Calculated properties

AgCu3Sc4 (#47) was studied in r2SCAN, where its Fermi-level DOS projected onto Sc 3d orbitals (per eV per Sc atom) equals 0.81, its Fermi-level DOS projected onto Cu 3d orbitals (per eV per Cu atom) equals 0.11 and its Fermi-level DOS projected onto Ag 4d orbitals (per eV per Ag atom) equals 0.059.

Within r2SCAN+rVV10, CdI2-type silicon(IV) sulfide (nonmagnetic calculation) is found to have a density ρ of 2.79 g/cc and a cohesive energy of 4.31 eV/atom. Experiment gives SiS2 (Ibam) a density of 2 g/cm³ and a cohesive energy of 4.21 eV per atom (heats of formation).

Cd3HgTe4(102) surface (#121) (terminated by Cd3HgTe4 over Cd3HgTe4, from the bulk band edges) was studied in HSE06, where its surface electron affinity χ equals 4.46 eV.

Within r2SCAN+rVV10, Al2Mg3Se6 (#146) (300 K) is found to have an upper cut-off frequency enclosing 50% of the integrated spectral thermal conductivity κ(ω) for 100 nm grains of 46 1/cm and an upper cut-off frequency enclosing 90% of the integrated spectral thermal conductivity κ(ω) for 100 nm grains of 132 1/cm.

Within r2SCAN, FeNi4Pd2Pt (#47) (in the FeCo2PtNi4 lattice) is found to have a density of electronic states g(E) within roughly 0.2 eV on either side of the Fermi level of 0.876 states/eV per atom, a spin polarisation near the Fermi level of -63.52 %, an arithmetic mean of the Voigt and Reuss shear moduli of 114.8 GPa, a Young's modulus (Voigt–Reuss–Hill average) of 307.4 GPa, a maximum local spin moment of 3.185 μ_B and a ν_H of 0.338.

FrVS3 (P-1) was studied in r2SCAN+rVV10, where its E above hull equals 13 meV atom⁻¹, its density ρ equals 4.40 g/cc and its energy of formation including the spin-orbit interaction equals -1.162 eV/atom.

ZnO (R3m) was studied in HSEsol, where its calculated band gap equals 2.40 eV. Experimentally, ZnO (P63mc) has a band gap of 3.4 eV.

Within HSE06, BaLiP (#194) is found to have a calculated direct band gap of 1.715 eV.